ClO$_2$Ta in No. 62 | r2SCAN+rVV10 | ΔH$_f$ -2.67 eV/atom
Nb$_4$Ru$_4$TcY in No. 166 | r2SCAN with the coupling to phonons | linear specific heat coefficient at the r2SCAN level 41.18 mJ/(mol K²)
GeO$_4$Ra$_2$ in No. 62 | DFT (r2SCAN) | volume per atom 18.1 A^3/atom
Cu$_3$PS$_4$ in No. 31 | DFT-PBE | magnetic moment 0.00 μ_B/atom
VPO$_4$·2H$_2$O in No. 14 | r2SCAN+U+rVV10 (remark: the magnetic order is undecided) | magnetic moment 0.17 μ_B/atom
B2 AlRu in No. 221 | optB86b-vdW | volume per atom 13.4 A^3/atom [measured: volume 13.39 Å³/atom (diffraction)]
NiP$_3$Si$_4$ in No. 59, without spin polarization | DFT (r2SCAN) | theoretical density 3.06 g cm⁻³ | cohesive energy 4.39 eV/atom | total DOS at the Fermi energy 0.242 per eV per atom
L12 Ni$_3$Pd(111) surface, t$_{film}$ = 6.3 Å | DFT (r2SCAN) | magnetic moment 0.80 μ_B/atom
BaAsS3 in P21/c | hybrid DFT (HSE06) | calculated E$_g$^dir 3.36 eV
Cl$_{15}$K$_6$Rb$_4$Tl$_5$ in No. 12 | r2SCAN+rVV10 | ΔH$_f$ -1.91 eV/atom
BrFeMoO$_4$ in No. 129 | r2SCAN+U+rVV10 | magnetic moment 0.00 μ_B/atom
CuNiSn$_2$ in No. 194 | DFT (r2SCAN) | ΔH$_f$ -0.09 eV/atom
Ag2Mn3O8 in C2/m | DFT-PBE | ΔH$_f$ -1.18 eV/atom
OZn in No. 216, biaxially strained by +1.5% in the (111) plane | DFT-PBEsol | unit-cell parameter a 4.585 angstrom | theoretical density 5.612 g cm⁻³ | average nearest-neighbor distance 1.982 angstrom | shortest center-to-vertex distance in the O coordination polyhedron 1.982 angstrom | longest O–X distance (X = first-shell neighbor) 1.987 angstrom | strain perpendicular to the (111) plane -1.308 % [measured: unstrained OZn (P63mc): density 5.6 g/cm³ (pigment); unstrained OZn (zinc-blende, F-43m): a = 4.47 Å]
BC$_2$Sc$_2$ in No. 139 | PET-OMAD-S (machine-learned potential) | ΔH$_f$ -0.63 eV/atom
EuPd2 in Fd-3m | DFT (r2SCAN) | incompressibility 103 GPa
AlH$_4$Na in No. 63 | DFT (r2SCAN) | theoretical density 1.44 g cm⁻³ | signed distance to the hull of all other phases (positive above) 10 meV per atom | cohesive energy 2.53 eV/atom [measured: AlH4Na (phase not stated): density 1.28 g/cm³ (experimental density, tetragonal)]
AgAlCs$_2$I$_6$ in No. 225 | r2SCAN+rVV10 | ΔH$_f$ -1.06 eV/atom
IrRu in No. 187, at the lattice parameters of LiIr | SCAN (remark: doubtful) | Fermi velocity averaged over the Fermi surface 6.198 10⁵ m/s
Rb in Im-3m, +2.4% biaxial strain in the (111) plane | DFT-PBEsol | ρ(300 K) 16.8 uOhm cm [measured: unstrained Rb (Im-3m): resistivity 12.1 μΩ cm (293 K)]
NaNbS$_2$ in No. 194 | DFT-PBEsol | lowest zone-center optical phonon frequency (negative if imaginary) 52.81 1/cm | isotropic average of the lattice thermal conductivity tensor at 300 K 13.87 W/(m·K) | κ$_{ph}$(300 K) perpendicular to the c axis 18.60 W/(m·K) | c-axis phonon thermal conductivity κ$_{ph}$ at T = 300 K 4.405 W/(m·K) | Tr(κ$_L$)/3 at 300 K with zero isotopic mass variance 13.93 W/(m·K)
P$_7$SiTh$_6$ in No. 146 | r2SCAN, from the optical spectrum | Drude plasma frequency 1.73 eV
CaGeNi in No. 62 | DFT (r2SCAN) | magnetic moment 0.00 μ_B/atom
CdPbSe$_2$ in No. 115 | PET-MAD-S 1.6 (machine-learned potential) | lowest zone-center optical phonon frequency (negative if imaginary) 24.77 1/cm
LaLiO$_6$Si$_2$ in No. 15 | DFT (r2SCAN) | magnetic moment 0.00 μ_B/atom
Ni$_2$SiV$_3$ in No. 227 | r2SCAN+rVV10 | theoretical density 6.69 g cm⁻³ | signed distance to the hull of all other phases (positive above) 72 meV per atom | cohesive energy 5.26 eV/atom | total DOS at the Fermi energy 0.63 per eV per atom
Al$_3$As$_4$Sb in No. 215 | PET-MAD-S 1.6 (machine-learned potential) | ΔH$_f$ -0.25 eV/atom
FeLiP in No. 129 | DFT (r2SCAN) | theoretical density 3.71 g cm⁻³ | signed distance to the hull of all other phases (positive above) -35 meV per atom | cohesive energy 3.81 eV/atom | total DOS at the Fermi energy 0.11 per eV per atom
CsCl-type HfRu | DFT-PBEsol | volume per atom 16.5 A^3/atom [measured: volume 16.90 Å³/atom (diffraction)]
La$_4$O$_7$Rb$_2$ in No. 160 | DFT (r2SCAN) | magnetic moment 0.00 μ_B/atom
N$_2$SrZr in No. 166, start: r²SCAN | GW (G0W0 from r2SCAN) | calculated band-gap energy 1.15 eV
Tl2Ti2O5 in C2/m | DFT (r2SCAN) | m*$_{DOS}$,e 0.89 mₑ | electron effective mass in the lightest direction 0.46 mₑ | effective electron mass m$_n$* in the direction of largest mass 0.76 mₑ | energy of the next band above the CBM at the same k-point, relative to the CBM 0.98 eV | density of states effective mass of holes m$_{dh}$ 5.37 mₑ | m$_h$* along the lightest direction 1.01 mₑ